DFT results

Experiment gives SrCl2 (Fm-3m) a linear thermal expansion coefficient of 21 10⁻⁶/K (298 K), a heat capacity of 18.07 cal/(mol K) (α, 298 K) and a standard entropy of 117.15 J/(mol K) (298 K). With PET-OMAD-S (machine-learned potential), we obtain for fluorite-type strontium chloride (SrCl2) (space group #225) a lowest zone-center optical phonon frequency (negative if imaginary) of 138.8 cm-1, a mean coefficient of linear thermal expansion at room temperature of 23.85 10⁻⁶/K, a Grüneisen coefficient at a temperature of 300 K of 1.820, a heat capacity C_p at room temperature of 74.94 J/(mol K) and a S at 298.15 K of 115.68 J/(mol K).
Calculations on Al3SbAs2 (space group I-4m2) with PBEsol yield a lowest zone-center optical phonon frequency (negative if imaginary) of 67.30 cm-1, a mean coefficient of linear thermal expansion at room temperature of 4.010 10⁻⁶/K, a Grüneisen coefficient at a temperature of 300 K of 0.523, a heat capacity C_p at room temperature of 134.46 J/(mol K) and a S at 298.15 K of 178.32 J/(mol K).
With PET-OMAD-S (machine-learned potential), we obtain for 2H-LiNbS2 (space group P63/mmc) a lowest zone-center optical phonon frequency (negative if imaginary) of 57.64 cm-1, a mean coefficient of linear thermal expansion at room temperature of 12.99 10⁻⁶/K, a CTE perpendicular to c at room temperature of 7.385 10⁻⁶/K, a CTE ∥ c at room temperature of 24.20 10⁻⁶/K, a Grüneisen coefficient at a temperature of 300 K of 1.313 and a heat capacity C_p at room temperature of 87.32 J/(mol K).
With PET-OMAD-S (machine-learned potential), we obtain for InGaAlAs3 (space group Imm2) a lowest zone-center optical phonon frequency (negative if imaginary) of 53.53 cm-1, a mean coefficient of linear thermal expansion at room temperature of 4.165 10⁻⁶/K, a Grüneisen coefficient at a temperature of 300 K of 0.487, a heat capacity C_p at room temperature of 139.08 J/(mol K) and a S at 298.15 K of 206.82 J/(mol K).
Calculations on antiperovskite Sc3SnC with PBEsol yield a lowest zone-center optical phonon frequency (negative if imaginary) of 145.5 cm-1, a mean coefficient of linear thermal expansion at room temperature of 8.187 10⁻⁶/K, a Grüneisen coefficient at a temperature of 300 K of 1.335, a heat capacity C_p at room temperature of 110.30 J/(mol K) and a S at 298.15 K of 128.55 J/(mol K).
With PET-OMAD-S (machine-learned potential), we obtain for half-Heusler TiPtGe (space group F-43m) (at 3 GPa) a lowest zone-center optical phonon frequency (negative if imaginary) of 206.5 cm-1, a mean coefficient of linear thermal expansion at room temperature of 7.425 10⁻⁶/K, a Grüneisen coefficient at a temperature of 300 K of 1.709, a heat capacity C_p at room temperature of 69.87 J/(mol K) and a S at 298.15 K of 91.02 J/(mol K).
As measured, LaNbO4 (fergusonite, C2/c) has a linear thermal expansion coefficient of 15.3 10⁻⁶/K (298 to 773 K, undoped, on cooling in moist Ar, dilatometry). With PBEsol, we obtain for fergusonite lanthanum niobate (LaNbO4) (at 12 GPa) a lowest zone-center optical phonon frequency (negative if imaginary) of 125.3 cm-1, a mean coefficient of linear thermal expansion at room temperature of 5.260 10⁻⁶/K, a Grüneisen coefficient at a temperature of 300 K of 1.156, a heat capacity C_p at room temperature of 113.88 J/(mol K) and a S at 298.15 K of 112.02 J/(mol K).
Measurements on GaF3 (R-3c) find a heat capacity of 88.8 J/(mol K). Calculations on GaF3 (space group R-3c) with PBEsol yield a lowest zone-center optical phonon frequency (negative if imaginary) of 137.6 cm-1, a mean coefficient of linear thermal expansion at room temperature of 19.53 10⁻⁶/K, a CTE perpendicular to c at room temperature of 28.21 10⁻⁶/K, a CTE ∥ c at room temperature of 2.187 10⁻⁶/K, a Grüneisen coefficient at a temperature of 300 K of 0.686 and a heat capacity C_p at room temperature of 83.12 J/(mol K).
With PET-OMAD-S (machine-learned potential), we obtain for half-Heusler MgCuBi (space group #216) a lowest zone-center optical phonon frequency (negative if imaginary) of 138.9 cm-1, a mean coefficient of linear thermal expansion at room temperature of 21.31 10⁻⁶/K, a Grüneisen coefficient at a temperature of 300 K of 2.006, a heat capacity C_p at room temperature of 74.64 J/(mol K) and a S at 298.15 K of 116.67 J/(mol K).
With PET-OMAD-S (machine-learned potential), we obtain for tetragonal C1 Ge5 (space group #119) a lowest zone-center optical phonon frequency (negative if imaginary) of 68.45 cm-1, a mean coefficient of linear thermal expansion at room temperature of 5.812 10⁻⁶/K, a Grüneisen coefficient at a temperature of 300 K of 0.780, a heat capacity C_p at room temperature of 132.06 J/(mol K) and a S at 298.15 K of 170.70 J/(mol K).
Calculations on HfZr2C3 (space group I4/mmm) with PET-OMAD-S (machine-learned potential) yield a lowest zone-center optical phonon frequency (negative if imaginary) of 133.7 cm-1, a mean coefficient of linear thermal expansion at room temperature of 4.495 10⁻⁶/K, a Grüneisen coefficient at a temperature of 300 K of 1.212, a heat capacity C_p at room temperature of 115.38 J/(mol K) and a S at 298.15 K of 114.24 J/(mol K).
Calculations on trigonal Al3 As2 P1 (space group #156) with PBEsol yield a lowest zone-center optical phonon frequency (negative if imaginary) of 65.32 cm-1, a mean coefficient of linear thermal expansion at room temperature of 3.367 10⁻⁶/K, a CTE perpendicular to c at room temperature of 3.296 10⁻⁶/K, a CTE ∥ c at room temperature of 3.509 10⁻⁶/K, a Grüneisen coefficient at a temperature of 300 K of 0.476 and a heat capacity C_p at room temperature of 129.96 J/(mol K).
With PET-OMAD-S (machine-learned potential), we obtain for tetragonal hafnium tin sulfide HfSnS4 (space group #82) a lowest zone-center optical phonon frequency (negative if imaginary) of 69.46 cm-1, a mean coefficient of linear thermal expansion at room temperature of 26.30 10⁻⁶/K, a Grüneisen coefficient at a temperature of 300 K of 0.602, a heat capacity C_p at room temperature of 137.88 J/(mol K) and a S at 298.15 K of 218.10 J/(mol K).
With PBEsol, we obtain for SrMg2Sb2 (space group P-3m1) a lowest zone-center optical phonon frequency (negative if imaginary) of 74.54 cm-1, a mean coefficient of linear thermal expansion at room temperature of 13.88 10⁻⁶/K, a CTE perpendicular to c at room temperature of 12.00 10⁻⁶/K, a CTE ∥ c at room temperature of 17.62 10⁻⁶/K, a Grüneisen coefficient at a temperature of 300 K of 1.271 and a heat capacity C_p at room temperature of 120.80 J/(mol K).
With PET-OMAD-S (machine-learned potential), we obtain for half-Heusler HfPtGe a lowest zone-center optical phonon frequency (negative if imaginary) of 169.4 cm-1, a mean coefficient of linear thermal expansion at room temperature of 6.857 10⁻⁶/K, a Grüneisen coefficient at a temperature of 300 K of 1.542, a heat capacity C_p at room temperature of 72.24 J/(mol K) and a S at 298.15 K of 108.15 J/(mol K).
When WB (I41/amd) is measured, the linear thermal expansion coefficient is 6.9 10⁻⁶/K (ceramic), the heat capacity is 33.52 J/(mol K) (298.16 K) and the standard entropy is 33.1 J/(mol K) (tetragonal, 298 K). With PBEsol, we obtain for α-WB (space group I41/amd) a lowest zone-center optical phonon frequency (negative if imaginary) of 124.8 cm-1, a mean coefficient of linear thermal expansion at room temperature of 5.443 10⁻⁶/K, a Grüneisen coefficient at a temperature of 300 K of 1.932, a heat capacity C_p at room temperature of 38.26 J/(mol K) and a S at 298.15 K of 41.26 J/(mol K).
With PET-OMAD-S (machine-learned potential), we obtain for Heusler ScPd2Sn (space group #225) a lowest zone-center optical phonon frequency (negative if imaginary) of 81.23 cm-1, a mean coefficient of linear thermal expansion at room temperature of 16.86 10⁻⁶/K, a Grüneisen coefficient at a temperature of 300 K of 2.772, a heat capacity C_p at room temperature of 100.20 J/(mol K) and a S at 298.15 K of 164.60 J/(mol K).
Calculations on Heusler ScNi2Sn with PET-OMAD-S (machine-learned potential) yield a lowest zone-center optical phonon frequency (negative if imaginary) of 108.6 cm-1, a mean coefficient of linear thermal expansion at room temperature of 14.98 10⁻⁶/K, a Grüneisen coefficient at a temperature of 300 K of 2.243, a heat capacity C_p at room temperature of 97.60 J/(mol K) and a S at 298.15 K of 141.00 J/(mol K).
Calculations on tetragonal Pt2CuAl intermetallic (space group #123) with PBEsol yield a lowest zone-center optical phonon frequency (negative if imaginary) of 98.71 cm-1, a mean coefficient of linear thermal expansion at room temperature of 9.764 10⁻⁶/K, a Grüneisen coefficient at a temperature of 300 K of 2.267, a heat capacity C_p at room temperature of 95.96 J/(mol K) and a S at 298.15 K of 135.32 J/(mol K).
Experimentally, AuCu3 (Pm-3m) has a linear thermal expansion coefficient of 15.9 10⁻⁶/K (Cu3Au I, ordered, 293 K), a heat capacity of 24.5 J/(mol K) for Cu0.75Au0.25 (298.15 K, isothermal calorimetry) and a standard entropy of 37.15 J/(mol K) for Cu0.75Au0.25 (S(298.15 K) - S(0) from isothermal calorimetry). Calculations on auricupride (AuCu3) with PBEsol yield a lowest zone-center optical phonon frequency (negative if imaginary) of 125.5 cm-1, a mean coefficient of linear thermal expansion at room temperature of 13.54 10⁻⁶/K, a Grüneisen coefficient at a temperature of 300 K of 2.278, a heat capacity C_p at room temperature of 98.52 J/(mol K) and a S at 298.15 K of 142.00 J/(mol K).
Calculations on rhombohedral KLuS2 (potassium lutetium sulfide) (space group #166) with PBEsol yield a lowest zone-center optical phonon frequency (negative if imaginary) of 99.81 cm-1, a mean coefficient of linear thermal expansion at room temperature of 14.66 10⁻⁶/K, a CTE perpendicular to c at room temperature of 11.94 10⁻⁶/K, a CTE ∥ c at room temperature of 20.10 10⁻⁶/K, a Grüneisen coefficient at a temperature of 300 K of 1.335 and a heat capacity C_p at room temperature of 95.20 J/(mol K).
Calculations on tetragonal yttrium nickel silicide YNi2Si2 (space group #139) with PET-OMAD-S (machine-learned potential) yield a lowest zone-center optical phonon frequency (negative if imaginary) of 129.0 cm-1, a mean coefficient of linear thermal expansion at room temperature of 9.481 10⁻⁶/K, a Grüneisen coefficient at a temperature of 300 K of 1.542, a heat capacity C_p at room temperature of 112.65 J/(mol K) and a S at 298.15 K of 134.30 J/(mol K).
In the lab, PdTe2 (Cd(OH)2 (C6) type, P-3m1) at ambient pressure shows a linear thermal expansion coefficient of 30 10⁻⁶/K (along c, 293 to 557 K, high-temperature X-ray diffraction). In the lab, PdTe2 (hexagonal, P-3m1) at ambient pressure shows a standard entropy of 126.6 J/(mol K) (298 K). In the lab, PdTe2 (merenskyite, P-3m1) at ambient pressure shows a heat capacity of 76.6 J/(mol K) (298.15 K). Calculations on merenskyite (palladium ditelluride) (PdTe2) (at 2 GPa) with PET-OMAD-S (machine-learned potential) yield a lowest zone-center optical phonon frequency (negative if imaginary) of 76.87 cm-1, a mean coefficient of linear thermal expansion at room temperature of 11.12 10⁻⁶/K, a Grüneisen coefficient at a temperature of 300 K of 1.648, a heat capacity C_p at room temperature of 73.68 J/(mol K) and a S at 298.15 K of 122.28 J/(mol K).
As measured, PbWO4 (I41/a) has a linear thermal expansion coefficient of 19.73 10⁻⁶/K (scheelite, along c, 303 K, X-ray powder diffraction), a heat capacity of 119.64 J/(mol K) (298 K) and a standard entropy of 168 J/(mol K) (tetragonal). With PET-OMAD-S (machine-learned potential), we obtain for stolzite (lead tungstate) (PbWO4) a lowest zone-center optical phonon frequency (negative if imaginary) of 48.96 cm-1, a mean coefficient of linear thermal expansion at room temperature of 15.28 10⁻⁶/K, a Grüneisen coefficient at a temperature of 300 K of 1.431, a heat capacity C_p at room temperature of 121.08 J/(mol K) and a S at 298.15 K of 168.90 J/(mol K).
Calculations on trigonal magnesium cadmium sulfide MgCdS2 (space group #156) with PBEsol yield a lowest zone-center optical phonon frequency (negative if imaginary) of 36.70 cm-1, a mean coefficient of linear thermal expansion at room temperature of 3.767 10⁻⁶/K, a CTE perpendicular to c at room temperature of 4.583 10⁻⁶/K, a CTE ∥ c at room temperature of 2.134 10⁻⁶/K, a Grüneisen coefficient at a temperature of 300 K of 0.425 and a heat capacity C_p at room temperature of 90.40 J/(mol K).
Calculations on cubic AgAl3 intermetallic (space group #221) with PET-OMAD-S (machine-learned potential) yield a lowest zone-center optical phonon frequency (negative if imaginary) of 114.0 cm-1, a mean coefficient of linear thermal expansion at room temperature of 18.38 10⁻⁶/K, a Grüneisen coefficient at a temperature of 300 K of 2.103, a heat capacity C_p at room temperature of 97.12 J/(mol K) and a S at 298.15 K of 137.68 J/(mol K).
With PBE, we obtain for antifluorite diiridium phosphide (Ir2P) a lowest zone-center optical phonon frequency (negative if imaginary) of 177.5 cm-1, a mean coefficient of linear thermal expansion at room temperature of 8.525 10⁻⁶/K, a Grüneisen coefficient at a temperature of 300 K of 2.732, a heat capacity C_p at room temperature of 70.35 J/(mol K) and a S at 298.15 K of 94.35 J/(mol K).
With PET-OMAD-S (machine-learned potential), we obtain for tetragonal calcium cobalt germanide CaCo2Ge2 (space group #139) a lowest zone-center optical phonon frequency (negative if imaginary) of 142.6 cm-1, a mean coefficient of linear thermal expansion at room temperature of 11.41 10⁻⁶/K, a Grüneisen coefficient at a temperature of 300 K of 1.473, a heat capacity C_p at room temperature of 116.15 J/(mol K) and a S at 298.15 K of 143.00 J/(mol K).
Experiment gives PbTiO3 (P4mm) at ambient pressure a linear thermal expansion coefficient of -3.5 10⁻⁶/K (298 K) and a heat capacity of 104.4 J/(mol K) (298 K). Experiment gives PbTiO3 (macedonite, P4mm) at ambient pressure a standard entropy of 111.9 J/(mol K) (298.15 K). Calculations on tetragonal perovskite lead titanate (PbTiO3) (at 5 GPa) with PBEsol yield a lowest zone-center optical phonon frequency (negative if imaginary) of 60.90 cm-1, a mean coefficient of linear thermal expansion at room temperature of 2.058 10⁻⁶/K, a Grüneisen coefficient at a temperature of 300 K of 0.309, a heat capacity C_p at room temperature of 101.35 J/(mol K) and a S at 298.15 K of 123.20 J/(mol K).
With PBEsol, we obtain for Heusler ScCu2Al a lowest zone-center optical phonon frequency (negative if imaginary) of 116.9 cm-1, a mean coefficient of linear thermal expansion at room temperature of 13.79 10⁻⁶/K, a Grüneisen coefficient at a temperature of 300 K of 1.814, a heat capacity C_p at room temperature of 95.72 J/(mol K) and a S at 298.15 K of 126.88 J/(mol K).
In the lab, MgH2 (P42/mnm) shows a heat capacity of 35.4 J/(mol K) (298.15 K, evaluated compilation) and a standard entropy of 31 J/(mol K) (298 K). With PBEsol, we obtain for alpha-magnesium hydride (MgH2) (space group #136) a lowest zone-center optical phonon frequency (negative if imaginary) of 181.7 cm-1, a CTE ∥ c at room temperature of 6.772 10⁻⁶/K, a heat capacity C_p at room temperature of 36.24 J/(mol K) and a S at 298.15 K of 32.79 J/(mol K).
Experimentally, CdGa2Se4 (I-4) has a linear thermal expansion coefficient of 4.9 10⁻⁶/K (along c, 300 to 873 K). Calculations on defect chalcopyrite cadmium gallium selenide (CdGa2Se4) (space group #82) with PBEsol yield a lowest zone-center optical phonon frequency (negative if imaginary) of 63.60 cm-1, a mean coefficient of linear thermal expansion at room temperature of 8.836 10⁻⁶/K, a Grüneisen coefficient at a temperature of 300 K of 0.624, a heat capacity C_p at room temperature of 166.67 J/(mol K) and a S at 298.15 K of 266.70 J/(mol K).